Computed values

CaLa2IrO6 (R-3, no. 148) by MACE-MPA-0 (machine-learned potential) (remark: without LO-TO splitting) → highest phonon wavenumber at q = 0 (without LO–TO splitting) 606 cm^-1
InVO4 (Cmcm, no. 63) by r2SCAN meta-GGA (remark: without LO-TO splitting) → highest phonon wavenumber at q = 0 (without LO–TO splitting) 943 cm^-1 [experimental value: highest zone-centre phonon 918 cm⁻¹ (Raman)]
RbMgBiBr6 (P312, no. 149), using the CsMgBiBr6 cell parameters by AM05 (remark: doubtful: it relaxed to a cell whose proportions differ from the given one's by over 8%; without LO-TO splitting) → highest phonon wavenumber at q = 0 (without LO–TO splitting) 252 cm^-1
Ni3P (Cmcm, no. 63) by r2SCAN meta-GGA (remark: without LO-TO splitting) → highest phonon wavenumber at q = 0 (without LO–TO splitting) 434 cm^-1
AgBiO3 (C2/m, no. 12) by r2SCAN meta-GGA (remark: without LO-TO splitting) → highest phonon wavenumber at q = 0 (without LO–TO splitting) 531 cm^-1
ZrNiSi2 (P4/nmm, no. 129) by r2SCAN meta-GGA (remark: without LO-TO splitting) → highest phonon wavenumber at q = 0 (without LO–TO splitting) 387 cm^-1
BaYAgO3 (P2_1/m, no. 11) by r2SCAN meta-GGA (remark: without LO-TO splitting) → highest phonon wavenumber at q = 0 (without LO–TO splitting) 583 cm^-1
AcScTeO6 (P312, no. 149), uniaxial strain ∥ [0001]: +2%, transverse dimensions constant by MACE-MPA-0+D3(BJ) (machine-learned potential) (remark: without LO-TO splitting) → highest phonon wavenumber at q = 0 (without LO–TO splitting) 669 cm^-1
NbCoSi (P4/nmm) by DFT (PBEsol) (remark: without LO-TO splitting) → highest phonon wavenumber at q = 0 (without LO–TO splitting) 430 cm^-1
C4H6O4 (P21/c) by r2SCAN+rVV10 (remark: without LO-TO splitting) → highest phonon wavenumber at q = 0 (without LO–TO splitting) 3096 cm^-1
PbSnSe2 (P4/mmm, no. 123), (001) plane strained biaxially by +1.6%, remaining dimensions unchanged by DFT (PBEsol) (remark: without LO-TO splitting) → highest phonon wavenumber at q = 0 (without LO–TO splitting) 101 cm^-1
LaAgOS (P4bm, no. 100) by r2SCAN meta-GGA (remark: without LO-TO splitting) → highest phonon wavenumber at q = 0 (without LO–TO splitting) 544 cm^-1
Ba2IrO3 (Immm) by r2SCAN meta-GGA (remark: without LO-TO splitting) → highest phonon wavenumber at q = 0 (without LO–TO splitting) 699 cm^-1
CoGeO3 (R32) by SevenNet-l3i5 (machine-learned potential) (remark: without LO-TO splitting) → highest phonon wavenumber at q = 0 (without LO–TO splitting) 653 cm^-1
CdZn2Te3 (Cc, no. 9), (001) plane strained biaxially by -0.75% by DFT (PBEsol) (remark: without LO-TO splitting) → highest phonon wavenumber at q = 0 (without LO–TO splitting) 187 cm^-1
HfZrAsP (P6_3mc, no. 186) by PET-OMat-S (machine-learned potential) (remark: without LO-TO splitting) → highest phonon wavenumber at q = 0 (without LO–TO splitting) 373 cm^-1
VFe3 (I4/mmm, no. 139) by MACE-MPA-0 (machine-learned potential) (remark: without LO-TO splitting) → highest phonon wavenumber at q = 0 (without LO–TO splitting) 208 cm^-1
ordered Mg0.5Zn0.5Te (I-42d, no. 122) by DFT (PBEsol) (remark: without LO-TO splitting) → highest phonon wavenumber at q = 0 (without LO–TO splitting) 255 cm^-1
Cs2Ag2SeTe (P-6m2, no. 187) by r2SCAN meta-GGA (remark: without LO-TO splitting) → highest phonon wavenumber at q = 0 (without LO–TO splitting) 150 cm^-1
CsMgAuSe2 (P2/c, no. 13) by DFT (PBEsol) (remark: doubtful: it relaxed to a cell whose proportions differ from the given one's by over 8%; without LO-TO splitting) → highest phonon wavenumber at q = 0 (without LO–TO splitting) 327 cm^-1
Er(OH)3 (P6_3/m, no. 176) by r2SCAN meta-GGA (remark: without LO-TO splitting) → highest phonon wavenumber at q = 0 (without LO–TO splitting) 3799 cm^-1
NbCoPdSi2 (I-4m2) by DFT (PBEsol) (remark: without LO-TO splitting) → highest phonon wavenumber at q = 0 (without LO–TO splitting) 558 cm^-1
ordered Mg0.75Zn0.25Te (I-42m, no. 121) by DFT (PBEsol) (remark: without LO-TO splitting) → highest phonon wavenumber at q = 0 (without LO–TO splitting) 271 cm^-1
NaBeAs (P63/mmc), +2% biaxial strain in the (10-10) plane by r2SCAN meta-GGA (remark: without LO-TO splitting) → highest phonon wavenumber at q = 0 (without LO–TO splitting) 574 cm^-1